SevenNet-0 (machine-learned potential) gives TaVIr6Al4 intermetallic [I4/mmm] (uniaxially strained by +1.2% along [001]) (remark: without LO-TO splitting) a highest zone-center phonon of 378 cm-1.

DFT (PBEsol) predicts that stannite CZGeSe [I-42m] (uniaxially strained by -3.6% along [100]) (remark: without LO-TO splitting) has a highest zone-center phonon of 264 cm-1.

r2SCAN meta-GGA gives the lutetium tungsten oxide Lu6WO12 [R-3] (remark: without LO-TO splitting) a highest zone-center phonon of 802 cm-1.

r2SCAN meta-GGA gives the calcium aluminum carbide CaAl2C2 [P-3m1] (remark: without LO-TO splitting) a highest zone-center phonon of 596 cm-1.

HSE06 hybrid DFT predicts that CsRbHg2Bi2 [P4mm] (remark: without LO-TO splitting) has a highest zone-center phonon of 91 cm-1.

PET-MAD-S 1.6 (machine-learned potential) predicts that Cu2GeSe3 (copper germanium selenide) [Cmc21] (remark: without LO-TO splitting) has a highest zone-center phonon of 266 cm-1.

r²SCAN+rVV10 predicts that the calcium magnesium telluride Ca5MgTe6 [C2/m] (remark: without LO-TO splitting) has a highest zone-center phonon of 234 cm-1.

r2SCAN meta-GGA predicts that Cs3H2F [P-3m1] (remark: without LO-TO splitting) has a highest zone-center phonon of 733 cm-1.

PET-OMat-S+D3(BJ) (machine-learned potential) gives ordered In0.5Al0.5P0.25As0.75 [Cm] (remark: without LO-TO splitting) a highest zone-center phonon of 394 cm-1.

DFT (PBEsol) predicts that SrPbF6 [R-3] (remark: without LO-TO splitting) has a highest zone-center phonon of 502 cm-1.

DFT (PBEsol) gives InHCl2 [R-3m] (remark: without LO-TO splitting) a highest zone-center phonon of 836 cm-1.

r²SCAN+U predicts that CsVO(PO4) [P212121] (remark: without LO-TO splitting) has a highest zone-center phonon of 1165 cm-1.

PET-MAD-S 1.6 (machine-learned potential) gives KHgBr3 [Pm-3m] (remark: without LO-TO splitting) a highest zone-center phonon of 159 cm-1.

SevenNet-0 (machine-learned potential) gives the calcium zirconium oxide Ca2Zr3O8 [C2/m] (remark: without LO-TO splitting) a highest zone-center phonon of 608 cm-1.

PET-OMat-S (machine-learned potential) gives Y3Ni2Cu intermetallic [P4/mmm] (remark: without LO-TO splitting) a highest zone-center phonon of 171 cm-1.

PET-MAD-S 1.6+D3(BJ) (machine-learned potential) predicts that W2ZrS5Te [Cm] (remark: without LO-TO splitting) has a highest zone-center phonon of 409 cm-1.

MACE-MPA-0+D3(BJ) (machine-learned potential) gives Sb4Se3 [R-3m] (uniaxially strained by -1% along [1-100]) (remark: without LO-TO splitting) a highest zone-center phonon of 178 cm-1.

r2SCAN meta-GGA predicts that Sr2CuF6 [Pba2] (remark: has imaginary modes; without LO-TO splitting) has a highest zone-center phonon of 541 cm-1.

r²SCAN+rVV10 predicts that the strontium yttrium silver telluride SrYAgTe3 [Cmcm] (remark: has imaginary modes; without LO-TO splitting) has a highest zone-center phonon of 171 cm-1.

r²SCAN+U gives the iron molybdenum oxide Fe2Mo3O8 [Cmc21] (remark: has imaginary modes; without LO-TO splitting) a highest zone-center phonon of 823 cm-1. When Fe2Mo3O8 (P63mc) is measured, the highest zone-centre phonon is 782 cm⁻¹ (5 K, infrared reflectivity).

HSE06 hybrid DFT predicts that KNb3O8 (potassium triniobate) [Cmcm] (remark: without LO-TO splitting) has a highest zone-center phonon of 1022 cm-1.

BEEF-vdW gives ordered HfGa0.5Al1.5 [R-3m] (remark: without LO-TO splitting) a highest zone-center phonon of 471 cm-1.

HSE06 hybrid DFT gives Ti3ZnC2 MAX phase (remark: without LO-TO splitting) a highest zone-center phonon of 691 cm-1.

PET-OMat-S (machine-learned potential) predicts that Cu3Au-type HfIr3 (applied [001]–[110] shear of +1.5%) (remark: without LO-TO splitting) has a highest zone-center phonon of 172 cm-1.

SevenNet-l3i5 (machine-learned potential) predicts that LaYFe2Ge2Si4 [Amm2] (same cell size and shape as LaYRu2Ge2Si4) (remark: without LO-TO splitting) has a highest zone-center phonon of 346 cm-1.

EAM (force field) predicts that ZrNiCuAl intermetallic [P63mc] (remark: without LO-TO splitting) has a highest zone-center phonon of 303 cm-1.

LDA+U predicts that ordered CrS1.5Se0.5 [P3m1] (pressurized to 4 GPa) (remark: without LO-TO splitting) has a highest zone-center phonon of 520 cm-1.

PET-MAD-S 1.6 (machine-learned potential) gives ordered Hf1.5Ti0.5Rh [P4/mmm] (remark: without LO-TO splitting) a highest zone-center phonon of 226 cm-1.

DFT (PBEsol) predicts that ordered Ga0.5Al0.5As0.5Sb0.5 [P3m1] (pressurized to 8 GPa) (remark: without LO-TO splitting) has a highest zone-center phonon of 376 cm-1.

PET-MAD-S 1.6 (machine-learned potential) predicts that Hf5Al intermetallic [Cmmm] (remark: without LO-TO splitting) has a highest zone-center phonon of 253 cm-1.

SevenNet-0 (machine-learned potential) gives the sodium indium tin fluoride NaInSnF6 [P312] ((0001)-plane biaxial strain: +1%) (remark: without LO-TO splitting) a highest zone-center phonon of 511 cm-1.

PET-OMAD-S (machine-learned potential) gives the scandium zirconium indium carbide Sc3ZrIn2C2 [P-3m1] (remark: without LO-TO splitting) a highest zone-center phonon of 517 cm-1.